First-principles data

Task: estimate the PBEsol, harmonic result for KCdP (P-6m2) (element: K).
Answer: top-to-bottom frequency ratio of the lowest-lying gap in the PBEsol phonon spectrum (1 when there is no gap) 1.77, harmonic ZPVE at the GGA-PBEsol level 25.9 meV/atom, PBEsol vibrational entropy S<sub>vib</sub> at 298 K 121.2 J/(mol K), average K vibrational frequency (PBEsol) 100 cm^-1, average force constant of the K atoms from DFT-PBEsol 24 N/m and single-axis r.m.s. vibration amplitude of potassium at 0 K calculated with the PBEsol functional 0.068 Å

Q: What does PBEsol, harmonic give for Ni3MnO6 (R3)?
A: The top-to-bottom frequency ratio of the lowest-lying gap in the PBEsol phonon spectrum (1 when there is no gap) is 1.02, the harmonic ZPVE at the GGA-PBEsol level is 72.8 meV/atom, the PBEsol vibrational entropy S<sub>vib</sub> at 298 K is 151 J/(mol K) and the vibrational heat capacity at 298 K from PBEsol harmonic phonon calculations is 184 J/(mol K).

Task: estimate the PBEsol, harmonic result for RbScInSe3 (C2/m).
Answer: top-to-bottom frequency ratio of the lowest-lying gap in the PBEsol phonon spectrum (1 when there is no gap) 1, harmonic ZPVE at the GGA-PBEsol level 23.6 meV/atom, PBEsol vibrational entropy S<sub>vib</sub> at 298 K 249.0 J/(mol K) and vibrational heat capacity at 298 K from PBEsol harmonic phonon calculations 144.0 J/(mol K)

Task: estimate the PBEsol, harmonic result for CsRb2K2Br5 (Immm).
Answer: top-to-bottom frequency ratio of the lowest-lying gap in the PBEsol phonon spectrum (1 when there is no gap) 1, harmonic ZPVE at the GGA-PBEsol level 13.5 meV/atom, PBEsol vibrational entropy S<sub>vib</sub> at 298 K 533 J/(mol K) and vibrational heat capacity at 298 K from PBEsol harmonic phonon calculations 247 J/(mol K)

Q: What does PBEsol, harmonic give for ZrNbGaC (zirconium niobium gallium carbide) (#187)?
A: The top-to-bottom frequency ratio of the lowest-lying gap in the PBEsol phonon spectrum (1 when there is no gap) is 1.97, the harmonic ZPVE at the GGA-PBEsol level is 53.4 meV/atom and the PBEsol vibrational entropy S<sub>vib</sub> at 298 K is 99.6 J/(mol K).

Task: estimate the PBEsol, harmonic result for zinc tin arsenide (ZnSnAs2) (#115) (element: Sn).
Answer: top-to-bottom frequency ratio of the lowest-lying gap in the PBEsol phonon spectrum (1 when there is no gap) 1, harmonic ZPVE at the GGA-PBEsol level 28.7 meV/atom, PBEsol vibrational entropy S<sub>vib</sub> at 298 K 146.8 J/(mol K), vibrational heat capacity at 298 K from PBEsol harmonic phonon calculations 94.4 J/(mol K), average Sn vibrational frequency (PBEsol) 131 cm^-1 and single-axis r.m.s. vibration amplitude of tin at 298 K calculated with the PBEsol functional 0.100 Å
In the lab, ZnSnAs2 (I-42d) shows a standard entropy of 163.7 J/(mol K) and a heat capacity of 96.4 J/(mol K).

Q: What does PBEsol, harmonic give for Pd2HgIn (P4/mmm)?
A: The top-to-bottom frequency ratio of the lowest-lying gap in the PBEsol phonon spectrum (1 when there is no gap) is 1, the harmonic ZPVE at the GGA-PBEsol level is 19.4 meV/atom, the PBEsol vibrational entropy S<sub>vib</sub> at 298 K is 180.0 J/(mol K) and the vibrational heat capacity at 298 K from PBEsol harmonic phonon calculations is 97.2 J/(mol K).

Task: estimate the PBEsol, harmonic result for SrHgSbH (#156) (element: Sr).
Answer: top-to-bottom frequency ratio of the lowest-lying gap in the PBEsol phonon spectrum (1 when there is no gap) 1.31, harmonic ZPVE at the GGA-PBEsol level 48.2 meV/atom, PBEsol vibrational entropy S<sub>vib</sub> at 298 K 154.4 J/(mol K), average Sr vibrational frequency (PBEsol) 90 cm^-1, average force constant of the Sr atoms from DFT-PBEsol 46 N/m and single-axis r.m.s. vibration amplitude of strontium at 0 K calculated with the PBEsol functional 0.0503 Å

Q: What does PBEsol, harmonic give for spinel zinc cobaltite (ZnCo2O4)?
A: The top-to-bottom frequency ratio of the lowest-lying gap in the PBEsol phonon spectrum (1 when there is no gap) is 1, the harmonic ZPVE at the GGA-PBEsol level is 78.9 meV/atom, the PBEsol vibrational entropy S<sub>vib</sub> at 298 K is 100.8 J/(mol K) and the vibrational heat capacity at 298 K from PBEsol harmonic phonon calculations is 122.5 J/(mol K).

Task: estimate the PBEsol, harmonic result for TlLaSnCl<sub>6</sub> (thallium lanthanum tin chloride) (#143).
Answer: top-to-bottom frequency ratio of the lowest-lying gap in the PBEsol phonon spectrum (1 when there is no gap) 1, harmonic ZPVE at the GGA-PBEsol level 23.0 meV/atom, PBEsol vibrational entropy S<sub>vib</sub> at 298 K 382.5 J/(mol K) and vibrational heat capacity at 298 K from PBEsol harmonic phonon calculations 216.9 J/(mol K)

Q: What does PBEsol, harmonic give for SrSnAs2 (I4/mcm)?
A: The top-to-bottom frequency ratio of the lowest-lying gap in the PBEsol phonon spectrum (1 when there is no gap) is 1, the harmonic ZPVE at the GGA-PBEsol level is 23.1 meV/atom and the PBEsol vibrational entropy S<sub>vib</sub> at 298 K is 162.4 J/(mol K).

Task: estimate the PBEsol, harmonic result for vacancy-ordered double perovskite Cs2SnBr6 (Fm-3m).
Answer: top-to-bottom frequency ratio of the lowest-lying gap in the PBEsol phonon spectrum (1 when there is no gap) 1.29, harmonic ZPVE at the GGA-PBEsol level 16.1 meV/atom, PBEsol vibrational entropy S<sub>vib</sub> at 298 K 470.7 J/(mol K) and vibrational heat capacity at 298 K from PBEsol harmonic phonon calculations 219.6 J/(mol K)

Q: What does PBEsol, harmonic give for Ba<sub>2</sub>LuSbS<sub>2</sub> (#139)?
A: The top-to-bottom frequency ratio of the lowest-lying gap in the PBEsol phonon spectrum (1 when there is no gap) is 1, the harmonic ZPVE at the GGA-PBEsol level is 22.4 meV/atom, the PBEsol vibrational entropy S<sub>vib</sub> at 298 K is 249.0 J/(mol K) and the vibrational heat capacity at 298 K from PBEsol harmonic phonon calculations is 144.6 J/(mol K).

Task: estimate the PBEsol, harmonic result for LaPdH<sub>3</sub> (lanthanum palladium hydride) (#221).
Answer: top-to-bottom frequency ratio of the lowest-lying gap in the PBEsol phonon spectrum (1 when there is no gap) 3.48, harmonic ZPVE at the GGA-PBEsol level 93.1 meV/atom, PBEsol vibrational entropy S<sub>vib</sub> at 298 K 101.0 J/(mol K) and vibrational heat capacity at 298 K from PBEsol harmonic phonon calculations 76.5 J/(mol K)

Q: What does PBEsol, harmonic give for LaPd2Ge2 (I4/mmm) (element: Ge)?
A: The top-to-bottom frequency ratio of the lowest-lying gap in the PBEsol phonon spectrum (1 when there is no gap) is 1.18, the harmonic ZPVE at the GGA-PBEsol level is 24.1 meV/atom, the PBEsol vibrational entropy S<sub>vib</sub> at 298 K is 201.0 J/(mol K), the average Ge vibrational frequency (PBEsol) is 165 cm^-1, the average force constant of the Ge atoms from DFT-PBEsol is 132 N/m and the single-axis r.m.s. vibration amplitude of germanium at 0 K calculated with the PBEsol functional is 0.0431 Å.

Q: What does PBEsol, harmonic give for SrIn<sub>3</sub>Ge (strontium indium germanide) (#107) (element: Sr)?
A: The top-to-bottom frequency ratio of the lowest-lying gap in the PBEsol phonon spectrum (1 when there is no gap) is 1.27, the harmonic ZPVE at the GGA-PBEsol level is 17.2 meV/atom, the PBEsol vibrational entropy S<sub>vib</sub> at 298 K is 249.0 J/(mol K), the average Sr vibrational frequency (PBEsol) is 61 cm^-1 and the average force constant of the Sr atoms from DFT-PBEsol is 22 N/m.

Q: What does PBEsol, harmonic give for lead bromide (PbBr2) (#225)?
A: The top-to-bottom frequency ratio of the lowest-lying gap in the PBEsol phonon spectrum (1 when there is no gap) is 1, the harmonic ZPVE at the GGA-PBEsol level is 13.6 meV/atom, the PBEsol vibrational entropy S<sub>vib</sub> at 298 K is 162.0 J/(mol K) and the vibrational heat capacity at 298 K from PBEsol harmonic phonon calculations is 73.8 J/(mol K).
Experimentally, PbBr2 (Pnma) has a standard entropy of 161.5 J/(mol K) (298.15 K, evaluated compilation) and a heat capacity of 80.1 J/(mol K) (298.15 K, evaluated compilation).

Task: estimate the PBEsol, harmonic result for ThTiGeO<sub>6</sub> (#8) (element: Th).
Answer: top-to-bottom frequency ratio of the lowest-lying gap in the PBEsol phonon spectrum (1 when there is no gap) 1, harmonic ZPVE at the GGA-PBEsol level 67.7 meV/atom, PBEsol vibrational entropy S<sub>vib</sub> at 298 K 171.0 J/(mol K), vibrational heat capacity at 298 K from PBEsol harmonic phonon calculations 170.1 J/(mol K) and average Th vibrational frequency (PBEsol) 120 cm^-1

Task: estimate the PBEsol, harmonic result for Li<sub>2</sub>CuSb (lithium copper antimonide) (#216) (element: Sb).
Answer: top-to-bottom frequency ratio of the lowest-lying gap in the PBEsol phonon spectrum (1 when there is no gap) 1.55, harmonic ZPVE at the GGA-PBEsol level 39.3 meV/atom, PBEsol vibrational entropy S<sub>vib</sub> at 298 K 121.6 J/(mol K), vibrational heat capacity at 298 K from PBEsol harmonic phonon calculations 89.6 J/(mol K), average Sb vibrational frequency (PBEsol) 114 cm^-1 and single-axis r.m.s. vibration amplitude of antimony at 298 K calculated with the PBEsol functional 0.094 Å

Q: What does PBEsol, harmonic give for SrTh<sub>2</sub>N<sub>2</sub>F<sub>4</sub> (#139)?
A: The top-to-bottom frequency ratio of the lowest-lying gap in the PBEsol phonon spectrum (1 when there is no gap) is 1, the harmonic ZPVE at the GGA-PBEsol level is 48.0 meV/atom, the PBEsol vibrational entropy S<sub>vib</sub> at 298 K is 232.2 J/(mol K) and the vibrational heat capacity at 298 K from PBEsol harmonic phonon calculations is 192.6 J/(mol K).

Task: estimate the PBEsol, harmonic result for LiLuO<sub>2</sub> (lithium lutetium oxide) (#59).
Answer: top-to-bottom frequency ratio of the lowest-lying gap in the PBEsol phonon spectrum (1 when there is no gap) 1, harmonic ZPVE at the GGA-PBEsol level 57.7 meV/atom and PBEsol vibrational entropy S<sub>vib</sub> at 298 K 84.8 J/(mol K)

Task: estimate the PBEsol, harmonic result for TlAlF4 (C2/c).
Answer: top-to-bottom frequency ratio of the lowest-lying gap in the PBEsol phonon spectrum (1 when there is no gap) 1, harmonic ZPVE at the GGA-PBEsol level 52.4 meV/atom, PBEsol vibrational entropy S<sub>vib</sub> at 298 K 170.4 J/(mol K) and vibrational heat capacity at 298 K from PBEsol harmonic phonon calculations 123.6 J/(mol K)

Task: estimate the PBEsol, harmonic result for PbMgTeO<sub>6</sub> (#149) (element: Te).
Answer: top-to-bottom frequency ratio of the lowest-lying gap in the PBEsol phonon spectrum (1 when there is no gap) 1, harmonic ZPVE at the GGA-PBEsol level 67.9 meV/atom, PBEsol vibrational entropy S<sub>vib</sub> at 298 K 166.5 J/(mol K), vibrational heat capacity at 298 K from PBEsol harmonic phonon calculations 170.1 J/(mol K) and average Te vibrational frequency (PBEsol) 240 cm^-1

Task: estimate the PBEsol, harmonic result for ArNi2F6 (Fd-3m).
Answer: top-to-bottom frequency ratio of the lowest-lying gap in the PBEsol phonon spectrum (1 when there is no gap) 1, harmonic ZPVE at the GGA-PBEsol level 50.4 meV/atom, PBEsol vibrational entropy S<sub>vib</sub> at 298 K 225.0 J/(mol K) and vibrational heat capacity at 298 K from PBEsol harmonic phonon calculations 189.9 J/(mol K)

Task: estimate the PBEsol, harmonic result for L12 LuAl3 (Pm-3m) (element: Al).
Answer: top-to-bottom frequency ratio of the lowest-lying gap in the PBEsol phonon spectrum (1 when there is no gap) 1, harmonic ZPVE at the GGA-PBEsol level 39.3 meV/atom, PBEsol vibrational entropy S<sub>vib</sub> at 298 K 110.4 J/(mol K), average Al vibrational frequency (PBEsol) 241 cm^-1, average force constant of the Al atoms from DFT-PBEsol 96 N/m and single-axis r.m.s. vibration amplitude of aluminum at 0 K calculated with the PBEsol functional 0.0531 Å

Task: estimate the PBEsol, harmonic result for KMgInSb<sub>2</sub> (potassium magnesium indium antimonide) (#119) (element: K).
Answer: top-to-bottom frequency ratio of the lowest-lying gap in the PBEsol phonon spectrum (1 when there is no gap) 1.3, harmonic ZPVE at the GGA-PBEsol level 20.8 meV/atom, PBEsol vibrational entropy S<sub>vib</sub> at 298 K 228.0 J/(mol K), average K vibrational frequency (PBEsol) 72 cm^-1 and average force constant of the K atoms from DFT-PBEsol 12 N/m

Q: What does PBEsol, harmonic give for PbThF<sub>6</sub> (lead thorium fluoride) (#174) (element: Th)?
A: The top-to-bottom frequency ratio of the lowest-lying gap in the PBEsol phonon spectrum (1 when there is no gap) is 1.02, the harmonic ZPVE at the GGA-PBEsol level is 40.1 meV/atom, the PBEsol vibrational entropy S<sub>vib</sub> at 298 K is 236.8 J/(mol K), the vibrational heat capacity at 298 K from PBEsol harmonic phonon calculations is 179.2 J/(mol K), the average Th vibrational frequency (PBEsol) is 127 cm^-1 and the single-axis r.m.s. vibration amplitude of thorium at 298 K calculated with the PBEsol functional is 0.101 Å.

Task: estimate the PBEsol, harmonic result for Zr<sub>3</sub>Nb<sub>2</sub>Ge<sub>3</sub>B (#193).
Answer: top-to-bottom frequency ratio of the lowest-lying gap in the PBEsol phonon spectrum (1 when there is no gap) 1.65, harmonic ZPVE at the GGA-PBEsol level 42.2 meV/atom and PBEsol vibrational entropy S<sub>vib</sub> at 298 K 241.2 J/(mol K)

Task: estimate the PBEsol, harmonic result for B1 rubidium fluoride (RbF).
Answer: top-to-bottom frequency ratio of the lowest-lying gap in the PBEsol phonon spectrum (1 when there is no gap) 1.2, harmonic ZPVE at the GGA-PBEsol level 23.4 meV/atom, PBEsol vibrational entropy S<sub>vib</sub> at 298 K 81.2 J/(mol K) and vibrational heat capacity at 298 K from PBEsol harmonic phonon calculations 48.2 J/(mol K)
In experiments on it, the standard entropy is 18 cal/(mol K) (298 K) and the heat capacity is 50.5 J/(mol K) (B1, 298.15 K).

Q: What does PBEsol, harmonic give for Cu<sub>2</sub>MgS<sub>2</sub> (copper magnesium sulfide) (#164)?
A: The top-to-bottom frequency ratio of the lowest-lying gap in the PBEsol phonon spectrum (1 when there is no gap) is 1, the harmonic ZPVE at the GGA-PBEsol level is 33.3 meV/atom and the PBEsol vibrational entropy S<sub>vib</sub> at 298 K is 164.0 J/(mol K).

Q: What does PBEsol, harmonic give for Mg<sub>2</sub>OsH<sub>6</sub> (magnesium osmium hydride) (#225) (element: H)?
A: The top-to-bottom frequency ratio of the lowest-lying gap in the PBEsol phonon spectrum (1 when there is no gap) is 1.42, the harmonic ZPVE at the GGA-PBEsol level is 147.5 meV/atom, the PBEsol vibrational entropy S<sub>vib</sub> at 298 K is 114.3 J/(mol K), the vibrational heat capacity at 298 K from PBEsol harmonic phonon calculations is 115.2 J/(mol K), the average H vibrational frequency (PBEsol) is 1093 cm^-1 and the single-axis r.m.s. vibration amplitude of hydrogen at 298 K calculated with the PBEsol functional is 0.170 Å.

Task: estimate the PBEsol, harmonic result for cadmium cyanamide (CdCN2) (#166).
Answer: top-to-bottom frequency ratio of the lowest-lying gap in the PBEsol phonon spectrum (1 when there is no gap) 1.71, harmonic ZPVE at the GGA-PBEsol level 94.7 meV/atom and PBEsol vibrational entropy S<sub>vib</sub> at 298 K 86.0 J/(mol K)